Measurements on BaZnO2 (P3121) at ambient pressure find a volume of 17.00 Å³/atom (diffraction). With PET-OMat-S (machine-learned potential), we obtain for BaZnO2 (barium zincate) (space group Cmcm) (P = 5 GPa) an average volume per atom of 15.4 Å³ per atom.
In experiments on Mg2GeO4 (Fd-3m), the volume is 10.01 Å³/atom (diffraction). Calculations on Mg2GeO4 (magnesium orthogermanate) (space group Imma) with DFT (PBEsol) yield an average volume per atom of 10.4 Å³ per atom.
Calculations on InGeTe3 (space group R-3) ((0001) in-plane biaxial strain of -1.5%) with HSE06+D3 yield an average volume per atom of 31.4 Å³ per atom.
Calculations on Al3Ni4Mg (space group P4/mmm) with DFT (r2SCAN) yield an average volume per atom of 12.3 Å³ per atom.
With r²SCAN0, we obtain for Sn4Ba8S15 (space group Pca21) an average volume per atom of 29.3 Å³ per atom.
Calculations on CdHg4Se5 (space group I-4m2) with r²SCAN+rVV10 yield an average volume per atom of 28.9 Å³ per atom.
With hybrid DFT (HSE06), we obtain for Zr2HfN4 (space group Cmcm) an average volume per atom of 12.0 Å³ per atom.
With r²SCAN+rVV10, we obtain for Y2(CO3)2(C2O4)·2H2O (space group Cmcm) an average volume per atom of 12.5 Å³ per atom.
With DFT (PBEsol), we obtain for Sn3GaCo2 (space group Fmm2) an average volume per atom of 16.7 Å³ per atom.
With DFT (r2SCAN), we obtain for La4Au3Cu (space group Pmm2) an average volume per atom of 27.1 Å³ per atom.
Calculations on NiZrSi (space group Pnma) with DFT (r2SCAN) yield an average volume per atom of 14.8 Å³ per atom.
Calculations on FeTeSe (space group Pmn21) with DFT (PBEsol) yield an average volume per atom of 18.1 Å³ per atom.
With DFT (r2SCAN), we obtain for Au2Y (space group I4/mmm) an average volume per atom of 20.9 Å³ per atom.
Calculations on Pu2NpF8 (space group C2/m) with r²SCAN+U yield an average volume per atom of 13.9 Å³ per atom.
With DFT-LDA, we obtain for AgRhHf4 (space group P4/mmm) an average volume per atom of 18.5 Å³ per atom.
Calculations on La4O4TeS (space group Cmmm) ((100) in-plane biaxial strain of +0.8%) with DFT (PBEsol) yield an average volume per atom of 20.7 Å³ per atom.
Calculations on UMnLiSe4 (space group Imma) with r²SCAN+rVV10 yield an average volume per atom of 24.4 Å³ per atom.
In experiments on ZnP2O6 (C2/c), the volume is 11.31 Å³/atom (diffraction). Calculations on alpha-ZnP2O6 (space group C2/c) with DFT (r2SCAN) yield an average volume per atom of 11.4 Å³ per atom.
Calculations on Ac2NiNpO8 (space group P-1) with r²SCAN+U yield an average volume per atom of 15.0 Å³ per atom.
Calculations on Na3BrF2 (space group P-3m1) with DFT (PBEsol) yield an average volume per atom of 16.5 Å³ per atom.
In the lab, NbS (P63/mmc) shows a volume of 15.42 Å³/atom (diffraction). Calculations on NiAs-type niobium monosulfide with DFT (r2SCAN) yield an average volume per atom of 15.6 Å³ per atom.
With hybrid DFT (HSE06), we obtain for TiGe (space group Cmcm) an average volume per atom of 15.8 Å³ per atom.
With r²SCAN+rVV10, we obtain for Bi5AgSr8 (space group I-4) an average volume per atom of 36.6 Å³ per atom.
With DFT-LDA, we obtain for Al2ZnGeN4 (space group Pm) an average volume per atom of 10.7 Å³ per atom.
Calculations on Bi2Rh2Y (space group Pmmn) with DFT (PBEsol) yield an average volume per atom of 21.9 Å³ per atom.
Experiment gives NiGd3Si2 (Pnma) a volume of 22.32 Å³/atom (diffraction). Calculations on NiGd3Si2 (space group Pnma) with DFT (r2SCAN) yield an average volume per atom of 22.4 Å³ per atom.
Measurements on Co6ZrGe6 (P6/mmm) find a volume of 13.32 Å³/atom (diffraction). Calculations on Co6ZrGe6 (space group P6/mmm) with DFT (r2SCAN) yield an average volume per atom of 12.9 Å³ per atom.
With hybrid DFT (HSE06), we obtain for RuBi12O20 (space group I23) an average volume per atom of 16.4 Å³ per atom.
Calculations on AgInAu8La2 (space group P-4m2) (2/2 SL) with DFT (r2SCAN) yield an average volume per atom of 20.9 Å³ per atom.
With PET-MAD-S 1.6 (machine-learned potential), we obtain for BiSc2Y2Se3 (space group Cmmm) an average volume per atom of 23.9 Å³ per atom.
Calculations on Mg3Be2Se2Te3 (space group R3m) ((0001) in-plane biaxial strain of -1%) with hybrid DFT (HSE06) yield an average volume per atom of 25.8 Å³ per atom.
With DFT (r2SCAN), we obtain for NiZnMg2O4 (space group Cmmm) (remark: not the ground state) an average volume per atom of 9.3 Å³ per atom.